Computed values

r2SCAN+rVV10 gives NpSn2S4 (Cmmm) an electrons per atom (filled shells, Np 6d) of 2.3, an electrons per atom (filled shells, Np 5f) of 3.9, a band centre from the Fermi level (filled shells, Np 5f) of -1.69 eV, an electrons per atom (filled shells, Sn 5s) of 1.9, a band centre from the Fermi level (filled shells, Sn 5s) of -5.74 eV and an electrons per atom (filled shells, Sn 5p) of 1.6. r²SCAN predicts that Sr2PdZrO6 (P21/c) has a gap slope with pressure of 22.7 meV/GPa, a calculated gap slope with log volume of -3.85 eV, a calculated least direct gap slope with log volume of -3.81 eV and a hydrostatic bulk modulus of 170 GPa. r²SCAN gives Ni5CoS8 (F-43m, No. 216) a net magnetic moment of 0.04 μB per atom. r²SCAN gives Mg16AuZn12 (Cm) a plasma frequency of 4.15 eV, a rms Fermi velocity of 6.16 ×10⁵ m/s, a resistivity times mean free path of 19.3 ×10⁻¹⁶ Ω m², a lowest plasma frequency of 3.87 eV, a highest plasma frequency of 4.32 eV and a resistivity times mean free path along best axis of 18.3 ×10⁻¹⁶ Ω m². r²SCAN gives MgZr2O2N2 (F-43m) a net magnetic moment of 0.00 μB per atom. HSE06 gives C6H9BrN2O6P2 (P-1, No. 2) a calculated least direct gap of 3.75 eV and a calculated band gap with spin-orbit coupling of 3.70 eV. r²SCAN gives ordered CoVSe1.5S1.5 (Pm, No. 6) (1 + 1 superlattice) a density of 5.621 g/cm³, a mean distance to the nearest neighbour of 2.298 Å, a lattice constant a of 6.137 Å, a lattice constant b of 3.361 Å, a lattice constant c of 8.265 Å and a β of the conventional cell of 106.6 °. r²SCAN predicts that BaNi2Si2N (I4/mmm, No. 139) has a density of 5.804 g/cm³, a mean distance to the nearest neighbour of 2.111 Å, a lattice constant a of 3.996 Å, a lattice constant c of 11.64 Å and a mean distance from the Ni site to its 4 nearest neighbours of 2.318 Å. r2SCAN+rVV10 with HSE06 band edges gives P63mc CdS(11-20) on I4/mmm SrO2(001) a valence offset (film less substrate) of -0.00451 eV and a conduction offset (film less substrate) of -2.52 eV. r2SCAN+U+rVV10 predicts that C3H8CoN2O6 (P2_12_12_1, No. 19) has an electrons per atom (filled shells, N 2p) of 3.8, a band centre from the valence band top (filled shells, N 2p) of -6.87 eV, an electrons per atom (filled shells, H 1s) of 0.6, a band centre from the valence band top (filled shells, H 1s) of -6.92 eV, an electrons per atom (filled shells, Co 3d) of 7.2 and a band centre from the valence band top (filled shells, Co 3d) of -1.97 eV. r2SCAN+rVV10 gives Sr4N2Cl5 (Immm) an energy above hull of 33 meV/atom, a cohesive energy of 4.41 eV/atom and a density of 3.45 g/cm³. r²SCAN gives Rb2NaAl6F21 (C2, No. 5) an electrons per atom (filled shells, Rb 4p) of 6.0, a band centre from the valence band top (filled shells, Rb 4p) of -6.42 eV, an electrons per atom (filled shells, Al 3p) of 0.5, a band centre from the valence band top (filled shells, Al 3p) of -3.68 eV, an electrons per atom (filled shells, F 2p) of 5.7 and a band centre from the valence band top (filled shells, F 2p) of -1.95 eV. HSE06 predicts that Rh(NH3)3Cl3 (triamminetrichlororhodium(III)) (P2_1/m, No. 11) has a calculated least direct gap of 4.41 eV and a calculated band gap with spin-orbit coupling of 4.37 eV. r²SCAN predicts that Ti6Sn2O (I4/mmm) has a net magnetic moment of 0.00 μB per atom. HSE06 predicts that Li4Co (I4/m, No. 87) has a lowest optical phonon at the zone centre (negative if imaginary) of 126.0 cm⁻¹. r2SCAN+U+rVV10 predicts that saltonseaite (K3NaMnCl6) has a mean Bader charge (K) of 0.86 e, a mean Bader charge (Na) of 0.88 e, a mean Bader charge (Mn) of 1.44 e and a mean Bader charge (Cl) of -0.82 e. PBEsol+SOC predicts that MgLa3Y2 (P4/mmm, No. 123) has a density of states within about 0.2 eV of the Fermi level of 1.411 states/eV per atom. r2SCAN+rVV10 predicts that hexagonal CuAlO2(10-10)/cubic PbSe(111) has a work of separation of 0.31 J/m², a shortest distance across of 2.85 Å and an interface dipole of 0.10 eV. PBEsol gives Ca2Ir2Sn (C2/c, No. 15) a shear modulus of 38 GPa and a Young's modulus of 99 GPa. r2SCAN with spin–orbit coupling predicts that electrons in Mg2HfTiN4 (P2/m) (remark: The undoped crystal's own electrons and holes change the coefficient by 10 μV/K or more up to 10¹⁸ per cm³ at 900 K, and the second set's often at heavier doping and lower temperature too. Those values hang on the gap, and on giving electrons and holes the same relaxation time. r2SCAN usually makes a gap too narrow. HSE06 gives these bands a gap of 1.54 eV) has a highest power factor over relaxation time (300 K) of 9.7 ×10¹⁰ W/(m K² s), a highest power factor over relaxation time (600 K) of 31 ×10¹⁰ W/(m K² s) and a highest power factor over relaxation time (900 K) of 56 ×10¹⁰ W/(m K² s). r²SCAN gives PdPt7Cu4 (P-3m1, No. 164) a site moments (Pd) of 0.33 μB. r²SCAN predicts that CuBC4N4 (P-43m) has a volume of 15.6 Å³ per atom. HSE06 predicts that Ba4Al6O12Te (I-43m, No. 217) (on the lattice of Sr4Al6O12Te) has a calculated smallest direct gap of 3.992 eV. r²SCAN predicts that Cu4AuZn8 (I4/mmm, No. 139) has a calculated band gap of 0.00 eV. r²SCAN gives a (001)-oriented surface of TiNiSi-type LaPdSn (outermost layer La, subsurface PdSn) a surface energy of 1.24 J/m². r²SCAN predicts that the (101) surface of BaMn2Ge2 (I4/mmm) (ending in half a plane of Ba over Mn) has a tensile surface stress averaged over directions of 0.5 N/m. Experiment gives SrPbO3 (Pnma) a formation enthalpy of -949.4 kJ/mol, or -1.968 eV/atom (powder, 298.15 K, isoperibol solution calorimetry in 6M HCl). PBE+D3 predicts that orthorhombic strontium plumbate has a formation energy of -1.81 eV per atom. r²SCAN gives BaIrO3 (barium iridate) (P6_3mc, No. 186) a plasma frequency of 2.74 eV, a rms Fermi velocity of 3.00 ×10⁵ m/s, a resistivity times mean free path of 26.3 ×10⁻¹⁶ Ω m², a lowest plasma frequency of 0.81 eV, a highest plasma frequency of 4.61 eV and a resistivity times mean free path along best axis of 10.7 ×10⁻¹⁶ Ω m². HSE06 gives Mn_Al in CaAl2Te4 (P4/nbm, No. 125) (site 2c at 0.75 0.25 0) a transition level above valence band (0/-1) of 0.33 eV and a transition level below conduction band (0/-1) of 1.65 eV. r2SCAN+rVV10 predicts that ordered In0.5Al0.5F2 (C2/m, No. 12) has a nearest neighbours (Al–F) of 1.77 Å and a nearest neighbours (In–F) of 2.48 Å. r2SCAN with HSE06 band edges gives V_In in AgInS2 (silver indium sulfide) (R-3m, No. 166) (in the growth that favours it most) (remark: further charges may be stable) a formation energy with Fermi level at valence band top (charge +1) of 1.25 eV, a formation energy with Fermi level at valence band top (charge -1) of 2.31 eV and a formation energy with Fermi level at valence band top (charge -3) of 3.45 eV. r2SCAN+U+rVV10 predicts that TlMgVBr6 (C2, No. 5) has a formation energy of -1.22 eV per atom.